## Y6P3SeS2 (C2/m, monoclinic)
DFT-r2SCAN results
states at the Fermi level per eV per atom of its element (Y 4d): 0.53
states at the Fermi level per eV per atom of its element (P 3p): 0.070
states at the Fermi level per eV per atom of its element (Se 4p): 0.080
states at the Fermi level per eV per atom of its element (S 3p): 0.072

## ordered Mg0.5Zn0.5O (P-6m2, hexagonal), (10-10) in-plane biaxial strain of +2%
LMBJ results
calculated band gap: 3.50 eV
measured: Mg0.5Zn0.5O (alloy): band gap = 4.5 eV (film)

## Ag3AlGa2O6 (C2/m, monoclinic)
DFT-r2SCAN results
calculated band gap: 1.39 eV

## (VO)2(SeO3)2·5H2O (C2/c, monoclinic)
r2SCAN+U+rVV10 results
calculated least direct gap: 2.22 eV

## AgGaTe2O8 (C2/m)
DFT-r2SCAN results
calculated smallest direct gap: 0.785 eV

## Ba3As14 (P21/c, monoclinic), Te_{As} center, crystallographic site 4e, x/a = 0.39, y/b = 0.56, z/c = 0.82
r2SCAN+rVV10 with HSE06 band edges results
transition level above valence band (+1/0): 1.12 eV
transition level below conduction band (+1/0): 0.64 eV
transition level above valence band (0/-1): 1.30 eV
transition level below conduction band (0/-1): 0.46 eV

## Cs3Cl2Br (P-6m2, hexagonal), [0001] axis strained by +1.6%, remaining dimensions unchanged
DFT (LDA) results
mean electron effective mass: 0.51 electron masses

## Ba2HoReO6 (Fm-3m)
DFT-r2SCAN results
largest spin moment within a sphere without 4f moments: 0.87 μB

## monoclinic Fe4Al13
r2SCANh results
lattice constant a: 15.347 Å
lattice constant b: 8.075 Å
lattice constant c: 12.386 Å
cell angle β: 107.80 degrees
measured: a = 15.495, b = 8.084, c = 12.491 Å (monoclinic, powder XRD, on the paper's own axes)

## Ca3Au8Ga3 (C2/m, monoclinic)
DFT-r2SCAN results
elastic constant (C11): 111 GPa
elastic constant (C12): 70.8 GPa
elastic constant (C13): 62.8 GPa
elastic constant (C22): 143 GPa
elastic constant (C23): 72.3 GPa
elastic constant (C33): 131 GPa

## Zr12AlSn3 (P4/mmm, tetragonal), 119Sn Mössbauer spectroscopy
DFT-r2SCAN results
mean isomer shift against CaSnO3 or SnO2: 1.47 mm/s

## InBiS, Se_{S} center in a sheet, 1-in-12 replacement
DFT-r2SCAN results
ionization potential: 5.02 eV

## Sr3TeS2 (Immm, orthorhombic)
r2SCAN+rVV10 results
shear modulus: 30.1 GPa
Young's modulus: 74.1 GPa
Poisson ratio: 0.23
density: 4.13 g/cm³
hydrostatic bulk modulus: 46.2 GPa
universal anisotropy index: 0.67

## ScNbNi2Sn2 (Pmn21, orthorhombic)
DFT-r2SCAN results
nearest neighbours (Nb–Ni): 2.45 Å
nearest neighbours (Ni–Sn): 2.55 Å
nearest neighbours (Sc–Ni): 2.63 Å

## K3Mg2CoF9 (P-3m1, trigonal)
r2SCAN+U results
electron density of states mass: 14 m_e
effective density of conduction states at 300 K: 1.3e+21 per cm³
distance to the next conduction band of its spin: 1.14 eV
distance to the conduction bottom of the other spin: 1.56 eV
hole mass: 26 m_e
hole density of states mass: 18 m_e

## ScSbTe3 (Pnma, orthorhombic), n-type conduction
r2SCAN+SOC results
remark: The undoped crystal's own electrons and holes change the coefficient by 10 μV/K or more up to 10¹⁸ per cm³ at 600 K and up to 10¹⁹ at 900 K, and the second set's often at heavier doping and lower temperature too. Those values hang on the gap, and on giving electrons and holes the same relaxation time. r2SCAN usually makes a gap too narrow. HSE06 gives these bands a gap of 0.95 eV
Seebeck coefficient at 600 K (doping 1e+18 per cm³): -576 μV/K
Seebeck coefficient at 600 K (doping 1e+19 per cm³): -394 μV/K
Seebeck coefficient at 600 K (doping 1e+20 per cm³): -200 μV/K
Seebeck coefficient at 600 K (doping 1e+21 per cm³): -53 μV/K